Values from experiment

## BaZnF4 (Cmc21, Z = 4, 295 K, diffraction)
Experimental results
volume of the unit cell: 356.5 Å³

## LuOs3B2 (P6/mmm, 6 atoms per cell, polycrystal, powder XRD)
Experimental results
volume of the unit cell: 78.99 Å³

## PtBe12 (ThMn12 type, I4/mmm, 26 atoms per cell)
Experimental results
volume of the unit cell: 222.7 Å³

## ZnH6C2 (P21/c, Z = 4, 150 K, diffraction)
Experimental results
volume of the unit cell: 381.9 Å³

## C14H10O6U (C2/m, Z = 2, 296 K, diffraction)
Experimental results
volume of the unit cell: 703.3 Å³

## NbSnRh (F-43m, Z = 4, diffraction)
Experimental results
volume of the unit cell: 230.6 Å³

## Cr2CdS4 (spinel, Fd-3m, Z = 8)
Experimental results
volume of the unit cell: 1064 Å³

## FeAl (B2, Pm-3m, Z = 1)
Experimental results
volume of the unit cell: 24.64 Å³

## Na4(AlSiO4)3Cl (sodalite (S6_2), P-43n, 46 atoms per cell)
Experimental results
volume of the unit cell: 697.9 Å³

## MoP2PbO8 (C2/c, 96 atoms per cell, diffraction)
Experimental results
volume of the unit cell: 1283 Å³

## Li2MnSiO4 (Pmn21, 16 atoms per cell, 295 K, diffraction)
Experimental results
volume of the unit cell: 168.4 Å³

## BaLiCoF6 (P21/c, Z = 4, diffraction)
Experimental results
volume of the unit cell: 476.7 Å³